Formula, Symmetry, Case, Method, Result, expt.
hexagonal cadmium telluride, -, +3% (11-20) biaxial strain, r2SCAN, theoretical Eg (direct) 0.896 eV, "CdTe (P63mc): band gap 1.47 eV (film, UV-Vis absorption)"
vanadium rhodium arsenide (VRhAs), Pnma, -, r2SCAN, u_rms(As) along a at 298 K 0.066 angstrom; r.m.s. amplitude of vibration of arsenic parallel to the b axis at 298 K 0.062 angstrom; square root of the c-axis mean-square displacement (MSD) of As at 298 K 0.061 angstrom, -
Ba2IrHgN, P4/mmm, -, MACE-MPA-0 (machine-learned potential), bulk modulus K 41 GPa, -
O₆SbTaTi, P-1, -, r2SCAN, Ta NQCC (absolute value) 813 MHz; highest zero-field quadrupole resonance frequency of the Ta nuclei 172 MHz; electric field gradient (EFG) Vzz at antimony nuclei -35.7 ×10²¹ V/m²; EFG asymmetry parameter η at the Sb site 0.33; Sb NQCC (absolute value) 469 MHz; highest zero-field quadrupole resonance frequency of the Sb nuclei 138 MHz, -